First-principles data

- SrIn₂SnBr₆ (space group R3, No. 146): r2SCAN+rVV10 In 5s electron count per atom (filled states) 2.0, DOS-weighted average of E − E_VBM over occupied In 5s states -2.25 eV, In 5p electron count per atom (filled states) 0.8, Sn 5s electron count per atom (filled states) 2.0, DOS-weighted average of E − E_VBM over occupied Sn 5s states -5.04 eV, Sn 5p electron count per atom (filled states) 1.4
- BaRu2Ge2B (space group P4/mmm): DFT (r2SCAN) zz component of the B electric-field-gradient tensor in its principal axis system 1.89 ×10²¹ V/m², EFG asymmetry parameter η at the B site 0.00, absolute value of eQV_zz/h at the boron nucleus 1.85 MHz, max. NQR freq. (B) 0.927 MHz
- orthorhombic strontium cerium oxide: DFT (PBEsol) static dielectric constant 26.7
- HfTiNi₂Ge₄ (space group P4mm, No. 99): DFT (r2SCAN) Ge 4s electron count per atom (filled states) 1.4, centre of gravity of the occupied Ge 4s states with respect to the Fermi energy -9.03 eV, Ge 4p electron count per atom (filled states) 2.9, centre of gravity of the occupied Ge 4p states with respect to the Fermi energy -3.64 eV
- Pb₃As₂S₈(101̄4) (space group R3̄c, No. 167): DFT (r2SCAN) γ_surf 0.23 J/m^2
- HfV₃O₉ (space group Cc, No. 9): r2SCAN+U calculated energy band gap 1.98 eV
- GaAs₁₋ₓSbₓ (x = 0.8125)/ZnₓMg₁₋ₓSe (x = 0.375) interface, strained to InP (110): HSE06 + SOC VBO (GaAs₀.₁₈₇₅Sb₀.₈₁₂₅ relative to Zn₀.₃₇₅Mg₀.₆₂₅Se) 2.250 eV, calculated E_g(GaAs₀.₁₈₇₅Sb₀.₈₁₂₅) 0.625 eV, calculated E_g(Zn₀.₃₇₅Mg₀.₆₂₅Se) 2.878 eV
- AuAsO₄ (space group C2/c, No. 15): DFT (r2SCAN) As–O nearest-neighbor distance 1.70 Å, Au–O nearest-neighbor distance 1.98 Å
- Pt₂InSe₃ (space group P3̄m1, No. 164): DFT (r2SCAN) Pt 5d electron count per atom (filled states) 8.7, centre of gravity of the occupied Pt 5d states with respect to the Fermi energy -4.21 eV, In 5s electron count per atom (filled states) 1.6, centre of gravity of the occupied In 5s states with respect to the Fermi energy -4.90 eV, In 5p electron count per atom (filled states) 1.4, Se 4p electron count per atom (filled states) 4.3
- CaNbB₄ (space group P6/mmm, No. 191): hybrid DFT (HSE06) electronic density of states near the Fermi level (within about 0.2 eV) 0.269 states/eV per atom
- dysprosium oxysulfide (Dy₂O₂S) (space group P3̄m1, No. 164), electrons: hybrid DFT (HSE06) highest power factor normalised by the relaxation time at 600 K with a Seebeck coefficient of magnitude no less than 100 microvolts per K 22 ×10¹⁰ W/(m K² s)
- amorphous silicon magnesium yttrium aluminum oxynitride (Mg/(Si+Mg+Y+Al) = 0.17, Y/(Si+Mg+Y+Al) = 0.11, Al/(Si+Mg+Y+Al) = 0.1, N/(N+O) = 0.56): r2SCAN+rVV10 (remark: a learned potential made the glass) volumetric mass density 3.208 g/cm^3, E 156 GPa, mean coordination of the cations 4.37, mean bond length 1.889 Å, formation energy -2.02 eV per atom
- CaMgZn (space group P4/nmm): DFT (r2SCAN) ΔE_f -0.20 eV per atom
- Ca2In2SeS4 (space group P-3m1): HSE06+D3 calculated energy band gap 1.20 eV
- TbCoSn (space group Pnma, No. 62): DFT (r2SCAN) (remark: metallic, and in good metals electrons carry most of the heat) Pugh's ductility index (B/G) 1.58, longitudinal acoustic velocity 4.02 km s⁻¹, sound velocity v_T (shear mode) 2.35 km s⁻¹, Debye velocity 2.61 km s⁻¹, Θ_D 281 K, κ_min 0.64 W/(m·K)
- BeZn₄SeTe₄ (space group Imm2, No. 44), +0.5% biaxial strain in the (100) plane: hybrid DFT (HSE06) calculated energy band gap 2.34 eV
- tetragonal MnFeAs: DFT (r2SCAN) wavenumber shift per unit pressure of the highest-lying mode 3.9 cm-1/GPa, γ_i of the highest-frequency mode 1.42, minimum of −∂ln ω_i/∂ln V over modes with ω_i ≥ 50 cm-1 0.79, bulk modulus B 95 GPa
- Zn₅S₂Se₂Te (space group R3m, No. 160), +3% biaxial strain in the (10-10) plane: DFT (PBEsol) wavenumber of the lowest-lying optical phonon at the Brillouin zone centre (negative if imaginary) 34.88 cm⁻¹
- WPd₆Ga (space group P4/mmm, No. 123): DFT (r2SCAN) Ga 4p electron count per atom (filled states) 2.0, centre of gravity of the occupied Ga 4p states with respect to the Fermi energy -4.15 eV
- Ga₂BP₃ (space group Imm2, No. 44): optB88-vdW average volume per atom 17.6 Å^3/atom
- titanium (Ti) (space group Cmcm, No. 63), (001) surface, Ti-terminated, with Ti beneath: DFT (r2SCAN) scalar surface stress ½ Tr f (positive if tensile) 0.1 N/m
- SrPd₄F₁₂ (space group Im3̄, No. 204): DFT (r2SCAN) zz component of the Sr electric-field-gradient tensor in its principal axis system 3.01 ×10²¹ V/m², EFG asymmetry parameter η at the Sr site 0.95, absolute value of eQV_zz/h at the strontium nucleus 22.2 MHz, max. NQR freq. (Sr) 3.41 MHz, zz component of the F electric-field-gradient tensor in its principal axis system 20.8 ×10²¹ V/m², EFG asymmetry parameter η at the F site 0.13
- RbNa3Li12Si4O16 (space group I4/m): DFT (r2SCAN) highest polar longitudinal optical phonon frequency 1022 cm⁻¹
- wadsleyite-type zinc orthosilicate, Co_Zn defect (site 2 of 3), 1 in 8: DFT (PBEsol) substitutional energy 1.83 eV
- Sr₇NbSi₂N₉ (space group P2₁/m, No. 11): DFT (r2SCAN) n-type DOS effective mass 0.89 mₑ, N_c at room temperature 2.1e+19 cm^-3, energy separation between the two lowest conduction bands 0.25 eV, m_h* 1.0 mₑ, DOS effective mass m*_DOS (holes) 1.5 mₑ, effective density of states at the valence band edge at room temperature 4.7e+19 cm^-3
- CuSbTeSe (space group P6₃mc, No. 186): hybrid DFT (HSE06) calculated energy band gap 1.10 eV
- Sr₂GeAl₇ (space group P4̄m2, No. 115): DFT (LDA) electronic density of states near the Fermi level (within about 0.2 eV) 0.279 states/eV per atom
- Zn₇Al₅ (space group C2/m, No. 12): DFT (r2SCAN) stiffness coefficient c46 -10.1 GPa
- a-Si₀.₈₄Ba₀.₁₆O₁.₈₄: r2SCAN+rVV10 (remark: a learned potential made the glass; this method failed its lab check; its conductivities tend to be low) Allen–Feldman thermal conductivity κ_AF at T = 600 K 0.886 W/(m·K)
- MgZn4O5 (space group P3m1), Li on Zn's site, site 1a at 0 0 0.4, in the growth that favours it most: r2SCAN with HSE06 band edges (remark: further charges may be stable) formation energy at the VBM for charge state -1 2.00 eV
- Ca₂Pd₂AgIn₅ (space group P4/mbm, No. 127): DFT (r2SCAN) Fermi-level density of states 0.42 per eV per atom
- D019 Co₃Mo: TPSS average volume per atom 11.3 Å^3/atom [expt.: volume = 11.69 Å³/atom (diffraction)]